Computed values

With PBEsol, we obtain for InBNP [P3m1] an absolute entropy at 298.15 K of 68.84 J/(mol K).
Calculations on sphalerite (zinc(II) sulfide) (ZnS) with PBEsol yield a mean linear thermal expansivity at 300 K of 6.681 10⁻⁶/K, a Grüneisen parameter at 300 K of 0.815, a CP(T = 300 K) of 45.18 J/(mol K) and an absolute entropy at 298.15 K of 58.62 J/(mol K). In experiments on it, the linear thermal expansion coefficient is 6.7 10⁻⁶/K (sphalerite, 313 K), the Grüneisen parameter is -0.14 (zincblende, low-temperature limit, from thermal expansion), the heat capacity is 45.19 J/(mol K) (sphalerite, 298.15 K) and the standard entropy is 57.7 J/(mol K) (298 K, more stable of two crystalline forms).
Calculations on Be3HgTe4 [#215] with PET-OMAD-S (machine-learned potential) yield a mean linear thermal expansivity at 300 K of 9.546 10⁻⁶/K, a Grüneisen parameter at 300 K of 1.067, a CP(T = 300 K) of 177.92 J/(mol K) and an absolute entropy at 298.15 K of 266.64 J/(mol K).
With LDA, we obtain for rock-salt MgSe [Fm-3m] a mean high-frequency relative permittivity of 6.740, a mean linear thermal expansivity at 300 K of 16.06 10⁻⁶/K, a Grüneisen parameter at 300 K of 1.685, a CP(T = 300 K) of 48.02 J/(mol K), an absolute entropy at 298.15 K of 65.04 J/(mol K) and a direction-averaged n(0) of 2.596. As measured, it has an electronic permittivity of 5.95 (rock-salt), a heat capacity of 47.98 J/(mol K) (rock salt, 298 K), a standard entropy of 62.76 J/(mol K) (rock salt, 298 K) and a refractive index of 2.44 (rock salt, at 589 nm).
With PET-OMAD-S (machine-learned potential), we obtain for pyrite-type platinum dibismuthide (PtBi2) a wavenumber of the lowest-lying optical phonon at the Brillouin zone centre (negative if imaginary) of 39.15 cm⁻¹, a mean linear thermal expansivity at 300 K of 10.38 10⁻⁶/K, a Grüneisen parameter at 300 K of 1.703, a CP(T = 300 K) of 74.55 J/(mol K) and an absolute entropy at 298.15 K of 141.24 J/(mol K). As measured, PtBi2 (α) has a linear thermal expansion coefficient of 11 10⁻⁶/K (293 K).
With PBEsol, we obtain for chalcopyrite silver aluminum disulfide (AgAlS2) a wavenumber of the lowest-lying optical phonon at the Brillouin zone centre (negative if imaginary) of 34.83 cm⁻¹, a mean linear thermal expansivity at 300 K of 4.455 10⁻⁶/K, a Grüneisen parameter at 300 K of 0.565, a CP(T = 300 K) of 87.92 J/(mol K) and an absolute entropy at 298.15 K of 124.68 J/(mol K).
With r2SCAN, harmonic, at constant volume, we obtain for strontium disilicide (SrSi2) [#164] a harmonic phonon specific heat Cph at 298 K using the r2SCAN functional of 67.2 J/(mol K).
Calculations on alpha-strontium (Sr) with PBEsol yield a mean linear thermal expansivity at 300 K of 22.77 10⁻⁶/K, a Grüneisen parameter at 300 K of 1.077, a CP(T = 300 K) of 25.23 J/(mol K) and an absolute entropy at 298.15 K of 52.90 J/(mol K). Experiment gives it a linear thermal expansion coefficient of 22.5 10⁻⁶/K (298 K, CRC Handbook value), a Grüneisen parameter of 1.1 (298 K, approximate), a heat capacity of 26.4 J/(mol K) (α, 300 K) and a standard entropy of 54.39 J/(mol K) (298 K).